crystal  space group  case  experiment  method  cell volume per atom [Å³ per atom]
Zr0.476Ti0.524Te2  P-3m1  random alloy  -  r²SCAN+rVV10  29
cobalt ruthenium aluminum germanide (Co6Ru2Al17Ge3)  Amm2, no. 38  -  -  r2SCAN  14
CaCu5-type SrPt5  -  -  volume 18.35 Å³/atom (diffraction)  r2SCAN  19
ordered Hf0.5Zr0.5O2  Cmmm, no. 65  -  -  r2SCAN  13